DFT results

Within revPBE, GaBNP [No. 156] (biaxially strained by -3% in the (0001) plane) is found to have a theoretical direct gap Eg,dir of 0.558 eV.
AuTh2N2 [I4/mmm] was studied in r2SCAN, where its volume per atom equals 20.9 A^3/atom.
Within HSE06, Tl2NiMnO6 [P21/c] is found to have a magnetization M of 0.50 Bohr magnetons per atom.
K2Sn2O3 [I213] was studied in PBE, where its density ρ equals 3.91 g/cm³, its E_hull (compound itself excluded from the hull) equals -58 meV per atom and its cohesive energy equals 3.93 eV/atom. Measurements on K2Sn2O3 (rhombohedral, R-3m) find a density of 3.98 g/cm³.
PdAgSnSb [No. 156] was studied in PW91, where its density of states N(E) averaged over approximately EF ± 0.2 eV equals 0.417 states/eV per atom and its average Fermi velocity equals 8.148 10⁵ m/s.
alpha-Ga2O3 [No. 167] (at 6 GPa) was studied in HSE06@PBE, where its theoretical direct gap Eg,dir equals 4.926 eV. Experiment gives Ga2O3 (α (corundum), R-3c) at ambient pressure a smallest direct gap of 5.3 eV.
Within r2SCAN, CaCN2 [No. 166] (at 6 GPa) is found to have a theoretical VBM–CBM gap of 4.23 eV.
Within r2SCAN, Hf2ZrN [No. 194] is found to have an enthalpy of formation of -0.96 eV/atom.
Ag3AsO4 [No. 218] (temperature: 300, bands: hse06, doping: 20) was studied in Boltzmann transport at a constant relaxation time (r²SCAN's bands fitted to HSE06's, with spin-orbit coupling), where its n-type Seebeck coefficient S (CRTA, n = 10²⁰ cm⁻³, T = 300 K) equals -47 μV/K, its electron conductivity effective mass m*c (n = 10²⁰ cm⁻³, T = 300 K) equals 0.36 m₀, its complexity factor (n-type, 10²⁰ carriers/cm³, 300 K) equals 0.9, its doping-optimized n-type power factor at 300 K for a 10 fs scattering time equals 2.3 μW/(cm K²), its maximum n-type power factor along the best axis at 300 K (τ = 10 fs) equals 2.3 μW/(cm K²) and its n-type PF_best/PF_worst at 300 K and the optimal doping for the best axis equals 1.0.
Ba2CoRuO6 [No. 186] was studied in r²SCANh, where its magnetization M equals 0.00 Bohr magnetons per atom.
SrCaTi2O6 [No. 121] (biaxially strained by -3% in the (001) plane) was studied in optB88-vdW, where its directional harmonic mean hole mass ⟨1/mh*⟩⁻¹ equals 0.979 m₀, its E_strained − E_unstrained equals 21.69 meV per atom and its average of the two in-plane principal stresses (tension taken as positive) equals -10.03 GPa.
Within PBE, gamma-TiAl (biaxially strained by -1.5% in the (001) plane) is found to have a density of states N(E) averaged over approximately EF ± 0.2 eV of 0.914 states/eV per atom and an average Fermi velocity of 3.704 10⁵ m/s.
Within PBEsol, Li2MnTeO6 [R-3] is found to have a site magnetic moment (max.) of 2.33 Bohr magnetons, a volume magnetization μ0M of 0.00 T and a FM stabilisation energy against the most favourable competing order of -11 meV per magnetic atom.
BaNiGe [No. 62] was studied in r²SCAN+rVV10, where its volume per atom equals 24.7 A^3/atom. Measurements on BaNiGe (Pnma) find a volume of 25.03 Å³/atom (293 K, diffraction).
Within r²SCAN+U, LiV2SiO6 [No. 5] is found to have an enthalpy of formation of -2.63 eV/atom.
Within r2SCAN, NpSeS [Cmcm] is found to have a density ρ of 8.00 g/cm³, an E_hull (compound itself excluded from the hull) of -38 meV per atom, a cohesive energy of 5.10 eV/atom and a DOS at EF of 0.63 per eV per atom.